Calculated properties

Formula	Symmetry	Case	Functional	Remark	Result	experiment
MoTaGe2Si2	Amm2	-	HSE03	-	theoretical band-gap energy 0.00 eV	-
ordered Rb0.5K0.5Cl3	P2/m	-	r²SCAN+rVV10	-	formation energy from the elements -1.26 eV atom⁻¹	-
Mg-Mn-Pd-Pt compound MgMnPdPt	I-4m2	-	DFT-r2SCAN	-	maximum integrated spin magnetization within an atomic sphere 4.14 μB	-
Ag-Cd-Bi compound AgCdBi	C2/m	-	DFT-HSE06	-	density of states within about 0.2 eV of the Fermi energy 0.176 states/eV per atom	-
Rb2WCl6 (rubidium tungsten chloride)	C2/m	-	r²SCAN+U+rVV10	-	avg. Bader charge (Rb) 0.88 e; avg. Bader charge (W) 2.13 e; avg. Bader charge (Cl) -0.65 e	-
HfV2O7	Pa-3	holes	HSE06 + SOC	The holes are so heavy that they may hop rather than move in bands, which the calculation assumes	largest ratio of power factor to scattering time at 300 K 14 ×10¹⁰ W/(m K² s); largest ratio of power factor to scattering time at 600 K 14 ×10¹⁰ W/(m K² s)	-
Y5SnSe5 (yttrium tin selenide)	C2/m	-	r²SCAN+rVV10	metallic, and in good metals electrons carry most of the heat	ratio of bulk modulus to shear modulus 1.54; speed of longitudinal sound waves 4.67 km/s; speed of sound (transverse waves) 2.76 km/s; Debye velocity 3.05 km/s; θ_Debye 303 K; minimal lattice thermal conductivity (k_min) 0.63 W/(m K)	-
LiLa2OsO6	P21/c	-	r²SCAN shifted to the HSE06 gap	-	theoretical E_onset − Eg 0.29 eV; absorption threshold for vertical transitions at α = 10 μm⁻¹ 2.83 eV; direct absorption coefficient at 589 nm 0.00 per μm; ideal solar cell efficiency for a 0.5 μm thick absorber with direct absorption only 7.7 %	-
NaAg3Br4 (sodium silver bromide)	I-42m	-	r²SCAN+rVV10	-	energy above the hull (EAH) 94 meV/atom; cohesion energy 2.75 eV atom⁻¹; theoretical density 4.51 g/cm³	-
hibonite (calcium hexaluminate)	-	2p3/2 core orbital of calcium	DFT-HSE06	-	binding energy relative to the valence band maximum 344.24 eV	-
Zn5CdSe4Te2	P31m	-	DFT (LDA)	-	effective mass of electrons 0.08 m0	-
zirconium(IV) silicate	I4_1/amd	H_i-H_i	DFT-r2SCAN	-	binding energy Eb for (H_i-H_i)^{••} formed from H_i^{•} + H_i^{•} (positive if bound) -0.22 eV; binding energy Eb for (H_i-H_i)^{×} formed from H_i′ + H_i^{•} (positive if bound) 1.61 eV; binding energy Eb for (H_i-H_i)′′ formed from H_i′ + H_i′ (positive if bound) -0.23 eV	-
L12 Ni3Sn	Pm-3m	-	DFT-PBEsol	-	theoretical density 9.841 g/cm³; average nearest-neighbor distance 2.600 Å; lattice parameter a 3.678 Å; average nearest-neighbor distance at the 12-coordinate Sn site 2.600 Å	a = 3.735 Å (diffraction)
W3NbS7Se	P3m1	-	optB88-vdW	-	density of states within about 0.4 eV of the Fermi energy 0.216 states/eV per atom	-
Be2CuBS4(010) slab	Pmn2_1	-	r²SCAN+rVV10	-	γ_surf 0.69 J m-2	-
PtCrSnO6 (platinum chromium tin oxide)	P4_2nm	temperature: 300 K	DFT-r2SCAN	-	phononic part of the thermal conductivity for heat flow along the crystallographic a axis 23 W/(m K); b-axis lattice thermal conductivity 23 W/(m K); lattice thermal conductivity along the c axis 25 W/(m K)	-